Calculated properties

| compound | symmetry | case | theory | result | expt. |
|---|---|---|---|---|---|
| LiVO5Te | P2_12_12_1, no. 19 | Sb-for-Te substitution (Sb_Te) | DD-RSH-CAM | (+/-) charge transition level above the VBM 2.61 eV; (+/-) charge transition level below the CBM 2.63 eV | - |
| PtCaSi3(101) surface | I4mm, no. 107 | top layer half a plane of Ca, then Si | DFT (r2SCAN) | surface energy averaged over both terminations 1.08 J/m2; average isotropic surface stress (positive = tensile) 1.1 N/m | - |
| CaSi on InGaP2(001) | - | - | DFT (r2SCAN) | γ_int -0.45 J/m2 | - |
| AlLa3O | Pm-3m, no. 221 | - | DFT (r2SCAN) | length of lattice vector a 5.035 Å; ρ 5.981 g/cc; mean distance to the closest neighbouring atom 2.726 Å | a = 5.032 Å (X-ray powder diffraction) |
| EuSO4Cl | P2_1/c, no. 14 | - | DFT (r2SCAN) | ω_p 0.50 eV; Fermi-surface rms average of v_F 0.59 ×10⁵ m/s; λ × ρ_0 169 ×10⁻¹⁶ Ω m²; smallest intraband plasma frequency 0.25 eV; maximum plasma frequency 0.77 eV; ρ_0λ along the best axis 90.0 ×10⁻¹⁶ Ω m² | - |
| CrF2 | P2_1/c, no. 14 | - | r2SCAN + spin-orbit coupling | μ_orb of Cr (spins ∥ b) -0.017 μB | - |
| AlCsP2Se2S5 | C2, no. 5 | - | r2SCAN+rVV10 shifted to the HSE06 gap | refractive index at 589 nm nearly normal to the ab plane 2.22; refractive index n along [010] at λ = 589 nm 2.39; RI at 589 nm (vibration direction 5° from a) 2.41 | - |
| HfMnF6(100) surface | Fm-3m, no. 225 | - | DFT (r2SCAN) | specific surface energy 0.35 J/m2 | - |
| Rh6Ti2B | Fm-3m, no. 225 | - | DFT (r2SCAN) | dimensionless electron–phonon coupling (EPC) strength λ 0.31; proportion of the total e-ph coupling strength λ carried by the three lowest-lying branches 14 %; superconducting transition temperature 0.00 K; anisotropic superconducting transition temperature 0.00 K; renormalized Sommerfeld coefficient γ_0(1 + λ_ep) 15 mJ/(K² mol of formula units); N(E_F) for both spins 0.54 per eV per atom | - |
| IrLaF6 | Fm-3m, no. 225 | - | DFT (r2SCAN) | E_above_hull 105 meV per atom; crystal binding energy relative to isolated atoms 4.96 eV atom⁻¹; ρ 4.57 g/cc; formation energy with SOC -2.934 eV atom⁻¹ | - |
| AgRhMg5 | P4/mmm, no. 123 | - | DFT (r2SCAN) | EFG tensor eigenvalue V_zz for Rh -0.06 ×10²¹ V/m²; η of the EFG at Rh 0.00; EFG tensor eigenvalue V_zz for Ag 8.26 ×10²¹ V/m²; η of the EFG at Ag 0.00 | - |
| LiMgPdSn-type SnCoFeTi | - | - | r2SCAN + spin-orbit coupling | m_L(Co) with spins along the c direction 0.046 μB; local orbital moment on Co for spin quantisation along the a axis 0.050 μB | - |